Computed values

- tetragonal YGaN2 (P-4m2), (001) in-plane biaxial strain of -2%: DFT (PBE) cell volume per atom 15 Å³ per atom
- monoclinic CsMnO(TeO3) (C2/m): PBE+U cell volume per atom 20 Å³ per atom
- L12 Fe3Ga (Pm-3m): DFT (r2SCAN) cell volume per atom 12 Å³ per atom [experimental value: volume = 12.67 Å³/atom (diffraction)]
- monoclinic Rb2KScF6 (P21/c): hybrid DFT (HSE06) cell volume per atom 19 Å³ per atom [experimental value: volume = 18.16 Å³/atom (150 K, diffraction)]
- AgIO4 (I41/a): r²SCAN+rVV10 cell volume per atom 14 Å³ per atom [experimental value: volume = 14.51 Å³/atom (diffraction)]
- U2Co2Sn (Pbam): DFT (r2SCAN) cell volume per atom 19 Å³ per atom
- double perovskite Ba2ZnWO6: DFT (PBEsol) cell volume per atom 13 Å³ per atom [experimental value: volume = 13.37 Å³/atom (diffraction)]
- NiMnF4 (I41md): DFT (r2SCAN) cell volume per atom 12 Å³ per atom
- BaAlGeH (P3m1), +1% biaxial strain in the (0001) plane: CHGNet 0.3.0+D3(BJ) (machine-learned potential) cell volume per atom 21 Å³ per atom [experimental value: unstrained BaAlGeH (P3m1): volume = 21.32 Å³/atom (300 K, diffraction)]
- tetragonal ScNbO4 (I41md): DFT (r2SCAN) cell volume per atom 12 Å³ per atom
- low-temperature Ni3Sn2: DFT (r2SCAN) cell volume per atom 15 Å³ per atom
- tetragonal NaAlSi3O8 (P-4): DFT (r2SCAN) cell volume per atom 14 Å³ per atom [experimental value: NaAlSi3O8 (P-1): volume = 12.69 Å³/atom (13 K, diffraction)]
- trigonal In5Se5Br3 (P3m1): r²SCAN+rVV10 cell volume per atom 29 Å³ per atom
- orthorhombic SmBiV2O8 (Pmma), spin polarisation off: DFT (r2SCAN) cell volume per atom 14 Å³ per atom
- Y12Co3Ni4 (R3): DFT (r2SCAN) cell volume per atom 24 Å³ per atom
- rhombohedral KTlSb2Te4 (R-3m): r²SCAN+rVV10 cell volume per atom 34 Å³ per atom
- monoclinic Tb2HfN2S2 (P2/m): DFT (r2SCAN) cell volume per atom 18 Å³ per atom
- trigonal KZnLaH6 (P3m1): DFT (PBE) cell volume per atom 12 Å³ per atom
- tetragonal Pd5InSi (P4/mmm): DFT (r2SCAN) cell volume per atom 16 Å³ per atom
- cubic Be4TeS3 (P-43m): DFT (PBEsol) cell volume per atom 16 Å³ per atom
- TlMg2TaO6 (R3): DFT (r2SCAN) cell volume per atom 12 Å³ per atom
- fluorite-type SrCl2 (Fm-3m), at 4.5 GPa: revPBE+D3 cell volume per atom 27 Å³ per atom [experimental value: SrCl2 (Fm-3m) at ambient pressure: volume = 28.23 Å³/atom (diffraction)]
- rhombohedral W3Nb2 (R-3m): DFT (r2SCAN) cell volume per atom 17 Å³ per atom
- rhombohedral Ca13Mg8Te7O42 (R3): DFT (r2SCAN) cell volume per atom 12 Å³ per atom
- monoclinic KN3 (C2/m): DFT (r2SCAN) cell volume per atom 20 Å³ per atom [experimental value: KN3 (I4/mcm): volume = 16.62 Å³/atom (diffraction)]
- cubic Zr2RuCu (Fm-3m): DFT (r2SCAN) cell volume per atom 17 Å³ per atom
- triclinic Al2Si4O11 (P1): DFT (r2SCAN) cell volume per atom 12 Å³ per atom [experimental value: Al2Si4O11 (P-1): volume = 13.06 Å³/atom (diffraction)]
- tetragonal PbTiO3 (P4mm), (001) in-plane biaxial strain of -2%: PET-OMat-S (machine-learned potential) (remark: doubtful: it relaxed to a cell whose proportions differ from the given one's by over 8%) cell volume per atom 14 Å³ per atom [experimental value: unstrained PbTiO3 (P4mm): volume = 12.66 Å³/atom (90 K, diffraction)]
- tetragonal Pb2TeS (P4/mmm): DFT (PBE) cell volume per atom 32 Å³ per atom
- orthorhombic YCuS2 (P212121): DFT (r2SCAN) cell volume per atom 20 Å³ per atom [experimental value: YCuS2 (Pnma): volume = 21.06 Å³/atom (diffraction)]
- MgZn2-type KNa2: DFT (r2SCAN) cell volume per atom 49 Å³ per atom [experimental value: volume = 49.76 Å³/atom (diffraction)]
- cubic antiperovskite Na3OCl, (001) in-plane biaxial strain of +1.5%: optB86b-vdW cell volume per atom 19 Å³ per atom [experimental value: unstrained Na3OCl (Pm-3m): volume = 18.18 Å³/atom (diffraction)]